DFT (r2SCAN) run on YAgSi [P-62m] finished: V/N = 20.0 A^3/atom
DFT (PBE) run on Ba2NiTiS4 [Fddd] finished: V/N = 24.6 A^3/atom
WC run on CaGaGeH [P3m1] finished: calculated minimum vertical band gap = 0.823 eV
DFT-LDA run on NiAs-type AsTi (remark: doubtful) finished: avg. Fermi velocity vF = 2.789 10⁵ m/s
r2SCAN+rVV10 run on B2BaBeO5 [C2], window: 550 1000 finished: wavenumber of the most intense infrared band in the 550–1000 cm⁻¹ region = 738 cm⁻¹, maximum IR mode intensity (550–1000 cm⁻¹) = 585 km/mol per formula unit, ΣI_IR/V (550–1000 cm⁻¹) = 23.02 km/mol per Å³, maximum phonon frequency ω_max at the Gamma point (no NAC) = 1389 cm⁻¹
r2SCAN+rVV10 run on Mg3GeS4 [Cmmm] finished: formation enthalpy = -1.28 eV atom⁻¹
r2SCAN, of the electrons alone, at long wavelengths run on Na2BeF4 [Fddd] finished: index of refraction = 1.334, Δn = 0.004
phonons alone in r2SCAN, at 300 K run on Li2PtSn [F-43m] finished: electron λ_mfp (300 K, r2SCAN) = 10.8 nm
a learned potential, quasi-harmonic to first order, on a structure that the potential relaxed and DFT didn't run on Li5NdB16O28 [P1] finished: direction-averaged linear CTE at room temperature (MLIP) = 5.7 ppm/K, mean linear thermal expansion coefficient from 300 to 1000 K predicted by a machine-learning potential = 7.5 ppm/K, MLIP-predicted mode-averaged Gruneisen parameter at room temperature = 0.39, (∂P/∂T)_V at room temperature from a machine-learned interatomic potential = 0.90 MPa/K
r2SCAN, of the electrons alone, at long wavelengths run on TlHCO2 [C2/c] finished: index of refraction = 1.760, Δn = 0.197
DFT (PBEsol) run on Al2BAs3 [I-4m2], -1.5% biaxial strain in the (110) plane finished: lattice parameter a = 3.766 angstrom, c = 16.37 angstrom, ρ_calc = 4.143 g/cc, mean nearest-neighbour distance = 2.290 angstrom, shortest B–neighbor distance in the first coordination shell = 2.185 angstrom, longest B bond length in the first coordination shell = 2.185 angstrom
a learned potential, quasi-harmonic to first order, on a structure that the potential relaxed and DFT didn't run on BaBi12Os4 [Im-3] finished: direction-averaged linear CTE at room temperature (MLIP) = 9.4 ppm/K, mean linear thermal expansion coefficient from 300 to 1000 K predicted by a machine-learning potential = 9.6 ppm/K, MLIP-predicted mode-averaged Gruneisen parameter at room temperature = 1.60, (∂P/∂T)_V at room temperature from a machine-learned interatomic potential = 2.40 MPa/K, lattice thermal expansion coefficient (1/a)(da/dT) at room temperature with an ML potential = 9.4 ppm/K, linear thermal expansion coefficient along the b axis at room temperature from a machine-learned potential = 9.4 ppm/K
r2SCAN linear response, Monte Carlo run on NiAs-type NiSe finished: T_N (linear response) = 619 K
rev-vdW-DF2 run on Mg3PbSe4 [P-43m] finished: hole conductivity effective mass (directional harmonic mean) = 0.709 m0
r2SCAN with independent particles and HSE06's gap, where absorption reaches 1 per μm run on LiO4VZn [R3], gap: HSE06, wavelength: 589, thickness: 500 (remark: by direct transitions alone, 0.06 eV above the indirect gap) finished: E(α = 1 μm⁻¹) = 5.09 eV
DFT (PBEsol) run on Ga [Cmce] finished: ρ(300 K) = 12.5 micro-ohm cm; vs observed: resistivity 13.6 μΩ cm (298 K)
r2SCAN+D4 run on HfS2 [P6_3/mmc] finished: V/N = 22.7 A^3/atom
hybrid DFT (HSE06) run on NaBeBr3 [C2] finished: calculated direct gap Eg^dir = 5.90 eV
DFT (r2SCAN) run on Ba4Mn3O12Si [R-3m] finished: net spin moment = 0.15 Bohr magnetons per atom
DFT (PBEsol) run on PbAl2C2 [P-3m1] finished: V/N = 14.1 A^3/atom
DFT (PBE) run on BiO6RbZr2 [P4/mmm] finished: ρ_calc = 6.548 g/cc, mean nearest-neighbour distance = 2.244 angstrom, lattice parameter a = 4.177 angstrom, c = 8.326 angstrom, average nearest-neighbor distance at the 12-coordinate Rb site = 3.089 angstrom
DFT (r2SCAN) run on Cs2GeF6 [Fm-3m] finished: ρ_calc = 4.15 g/cc, E_hull (compound itself excluded from the hull) = -65 meV/atom, cohesion energy = 4.19 eV atom⁻¹; vs observed: density 4.1 g/cm³ (298 K)
hybrid DFT (HSE06) run on K2CrP2 [Ibam] finished: calculated direct gap Eg^dir = 0.72 eV
DFT (r2SCAN) run on MgO3Zr [R3c] finished: electronic dielectric permittivity εel (r2SCAN meta-GGA) = 4.02
r2SCAN+rVV10, averaged at 300 K run on AsO3Tl [R-3] finished: average hole effective mass = 0.52 m0
DFT (r2SCAN) run on Lu2O6Sr3 [R-3c] finished: net spin moment = 0.00 Bohr magnetons per atom
DFT-LDA run on 3R-S2Ta [R3m], sheet, 4 layers finished: cleavage energy Ecl = 0.25 J/m²
r2SCAN+U run on YMoF6 [Fm-3m] finished: highest magnetic moment on any atom = 1.76 μB, saturation magnetic polarisation Js = 0.00 T, energy change from FM to the most stable non-FM ordering = -1 meV per magnetic atom
r2SCAN+rVV10 with independent particles and HSE06's gap run on Cs4SeTe3Zr [R3c] finished: ε∞ (IPA) = 4.52, Abbe value = 7.8, polarization anisotropy of the absorption onset = 0.02 eV, photovoltaic efficiency limit for an absorber thickness of 500 nm = 2.8 %, absorption coefficient at 589 nm = 0.00 per μm
DFT (PBEsol) run on calcite-type BO3Sc, at 3 GPa finished: lowest zone-centre optic mode frequency (negative when imaginary) = 170.1 cm⁻¹, Tr(κL)/3 at room temperature = 16.04 W m⁻¹ K⁻¹, in-plane (⊥ c) lattice thermal conductivity at room temperature = 16.57 W m⁻¹ K⁻¹, κph ∥ c at room temperature = 14.99 W m⁻¹ K⁻¹, mean κ_lat of the monoisotopic crystal at room temperature = 16.17 W m⁻¹ K⁻¹; vs observed: BO3Sc (R-3c) at ambient pressure: thermal conductivity 23 W/(m K) (along c, 300 K, absolute steady-state longitudinal heat flow)
DFT (PBEsol) run on Al3PSb2 [P3m1] (remark: doubtful: the gap is so narrow that the bands may be inverted) finished: electron band mass = 0.14 m0
r2SCAN+U run on tavorite FFeLiO4S finished: formation enthalpy = -2.01 eV atom⁻¹